Calculated properties

## alpha-quartz SiO2, F_{O}–Al_{Si} complex
r²SCAN results
pairing energy for Al_{Si}⁰ + F_{O}⁺ ⇌ (Al_{Si}-F_{O})⁺ (> 0 is attractive): 1.10 eV
pairing energy for Al_{Si}⁻ + F_{O}⁺ ⇌ (Al_{Si}-F_{O})⁰ (> 0 is attractive): 2.14 eV
pairing energy for Al_{Si}⁻ + F_{O}⁻ ⇌ (Al_{Si}-F_{O})²⁻ (> 0 is attractive): -0.93 eV

## NiCo3Y2 [R-3m], double counting: fixed, bands: r2scan, kelvin: 600
r²SCAN+DMFT at 600 K with a fixed double counting results
smaller of the magnetic-ion shares of the valence and conduction band edge states in DMFT, taken as 0 when no gap exists or a wide band sets it: 0.00 %

## AlBa2 [C2/m]
r²SCAN+rVV10 results
energy above the hull (EAH): 41 meV/atom
atomization energy per atom: 2.87 eV atom⁻¹
density: 3.56 g/cm3

## VCa2O4Cl [Pbcm], F_{O} center, Wyckoff 8e, x = 0.21, y = 0.57, z = 0.03
r²SCAN with HSE06 band edges results
remark: further charges may be stable
ZPL energy for hole capture by the 0 charge state: 3.11 eV
reorganization energy for hole capture by the q = 0 defect: 1.26 eV
mean energy of the phonons coupled to hole capture by a centre of charge 0: 64 meV
lower limit of the Huang-Rhys parameter for hole capture at q = 0: 19.6
vertical emission energy for radiative hole capture by the 0 state: 1.85 eV

## Bi5Ag2Ca5 [C2/m]
r²SCAN+rVV10 results
formation energy per atom: -0.74 eV atom⁻¹

## MgCaSrBaSi2O8 [P3m1], positive charge carriers (holes)
HSE06 + spin-orbit coupling results
thermopower at 900 K for a doping level of 1e+18 cm⁻³: 869 μV K⁻¹
thermopower at 900 K for a doping level of 1e+19 cm⁻³: 671 μV K⁻¹
thermopower at 900 K for a doping level of 1e+20 cm⁻³: 473 μV K⁻¹
thermopower at 900 K for a doping level of 1e+21 cm⁻³: 274 μV K⁻¹

## ordered BiSbS1.5Te1.5 [Pm]
r²SCAN+D3(BJ) results
m_e*: 0.19 m₀

## Co(0001)/NaCl(110)
r²SCAN+rVV10 results
remark: this method failed a lab check: a work of adhesion's change between two substrates
work of separation W_sep: 0.620 J m⁻²
work of adhesion (lesser of the work of separation and twice the metal surface energy): 0.625 J m⁻²
wetting angle: 139 deg

## LaBi(100) on top of AlAs(110)
r²SCAN+rVV10 with HSE06 band edges results
remark: this method failed a lab check: a barrier's change between two metals on one substrate
Schottky barrier Φ_n: 0.644 eV
Schottky barrier Φ_p: 1.34 eV

## SbB4N5 [I-4]
PBEsol results
mean atomic volume: 7.6 Å³/atom

## Ba2HfTe2S2 [I4/mmm]
r²SCAN+rVV10 results
magnitude of the Hf quadrupole coupling constant: 714 MHz
highest ν_NQR(Hf): 153 MHz
main component V_zz of the EFG tensor at Te: 7.00 ×10²¹ V/m²
quadrupole asymmetry parameter for tellurium: 0.00
main component V_zz of the EFG tensor at S: 1.23 ×10²¹ V/m²
quadrupole asymmetry parameter for sulfur: 0.04

## C49 HfSi2
PET-OMAD-S (machine-learned potential) results
lowest Γ-point phonon frequency excluding acoustic modes (imaginary reported as negative): 115.2 cm⁻¹

## Zn2Cu2Ni [Cmmm]
r²SCAN results
main component V_zz of the EFG tensor at Ni: 3.28 ×10²¹ V/m²
quadrupole asymmetry parameter for nickel: 0.25
magnitude of the Ni quadrupole coupling constant: 12.8 MHz
highest ν_NQR(Ni): 6.48 MHz
main component V_zz of the EFG tensor at Cu: -1.64 ×10²¹ V/m²
quadrupole asymmetry parameter for copper: 0.50

## ZnK2Si2O6 [C222_1], 300 K
r²SCAN results
phononic part of the thermal conductivity: 1.5 W/m·K
phonon thermal conductivity of the isotopically pure crystal: 1.5 W/m·K
phonon thermal conductivity κ_ph in grains of size 100 nm: 1.3 W/m·K
lattice component of thermal diffusivity: 0.70 mm²/s
volumetric heat capacity at constant volume: 2.08 MJ/(m³ K)
heat-capacity-weighted anharmonic phonon linewidth as a percentage of frequency: 3.3

## MnBi2Cs2S5 [Pnma], (1 0 0) surface plane, Cs-terminated, with Cs and S beneath
r²SCAN+rVV10 results
magnetization integrated within the sphere around each topmost Mn atom: 4.11 Bohr magnetons

## Ca2AuAl7 [P4mm]
r²SCAN results
interband imaginary permittivity ε″ at 0.5 eV: 36
interband imaginary permittivity ε″ at 0.75 eV: 38
interband imaginary permittivity ε″ at 1 eV: 31
interband imaginary permittivity ε″ at 1.25 eV: 25
interband imaginary permittivity ε″ at 1.5 eV: 26
interband imaginary permittivity ε″ at 2 eV: 33

## MgYCa2Se4 [P2/m]
r²SCAN results
3d-projected local density of states at the Fermi level per eV per calcium atom: 0.31
4d-projected local density of states at the Fermi level per eV per yttrium atom: 1.11
4p-projected local density of states at the Fermi level per eV per selenium atom: 0.035

## IrLuSr2O6 [P2_1/c]
r²SCAN results
elastic modulus c46: 0.6 GPa

## Mo3Ta on amorphous HfO2
r²SCAN with HSE06 band edges results
remark: a learned potential made the glass; doubtful
Schottky barrier Φ_p: 3.99 eV

## orthorhombic CsClO4
HSE06 results
computed energy gap: 7.74 eV

## BeZnGa4SnGeP8 [Pmn21], (120) surface
r²SCAN results
E_surf: 0.73 J m⁻²

## Ru2FeV3 [P4/mmm]
r²SCAN results
main component V_zz of the EFG tensor at Fe: 1.00 ×10²¹ V/m²
quadrupole asymmetry parameter for iron: 0.00
main component V_zz of the EFG tensor at Ru: 1.14 ×10²¹ V/m²
quadrupole asymmetry parameter for ruthenium: 0.00
magnitude of the Ru quadrupole coupling constant: 12.7 MHz
highest ν_NQR(Ru): 3.82 MHz

## rocksalt KCl [Fm-3m], electron carriers
HSE06 + spin-orbit coupling results
thermopower at 600 K for a doping level of 1e+18 cm⁻³: -478 μV K⁻¹
thermopower at 600 K for a doping level of 1e+19 cm⁻³: -283 μV K⁻¹
thermopower at 600 K for a doping level of 1e+20 cm⁻³: -113 μV K⁻¹

## AsFCl2 [Cm], at a pressure of 1 GPa
rev-vdW-DF2 results
unit-cell parameter a: 5.878 Å
unit-cell parameter b: 10.41 Å
lattice constant c: 4.074 Å
density: 2.938 g/cm3
mean distance to the closest neighbouring atom: 2.036 Å
smallest first-neighbour distance of chlorine: 2.246 Å

## 2H-MoTe2
LDA results
remark: without LO-TO splitting
highest Γ-point phonon frequency: 289 cm⁻¹
expt.: highest zone-centre phonon 290 cm⁻¹ (micro-Raman)

## Tl3SCl [C2/m]
rVV10 results
m_e*: 0.39 m₀

## ReCrO4 [P2/c]
r²SCAN+U results
density: 8.33 g/cm3

## CaFe2O4-type Mn2NaO4
r²SCAN+U results
density: 4.61 g/cm3
E_hull (compound itself excluded from the hull): -19 meV/atom

## Mo2C [I4/mcm]
r²SCAN results
DOS near E_F (about ±0.2 eV): 0.605 states/eV per atom

## Ir2SrB2 [Fddd]
r²SCAN results
Ir 5d electron count per atom (filled states): 7.9
Ir 5d-band center vs. E_F (occupied states): -3.70 eV
B 2p electron count per atom (filled states): 2.6
B 2p-band center vs. E_F (occupied states): -4.15 eV

## Ru19Ho5P12 [P-62m]
r²SCAN results
product of resistivity and electron mean free path along the least favourable axis: 70.9 ×10⁻¹⁶ Ω m²

## Th6AsP2S3 [C2/m]
r²SCAN results
6d-projected local density of states at the Fermi level per eV per thorium atom: 0.60
5f-projected local density of states at the Fermi level per eV per thorium atom: 0.37
4s-projected local density of states at the Fermi level per eV per arsenic atom: 0.001
4p-projected local density of states at the Fermi level per eV per arsenic atom: 0.066
3p-projected local density of states at the Fermi level per eV per phosphorus atom: 0.061
3p-projected local density of states at the Fermi level per eV per sulfur atom: 0.048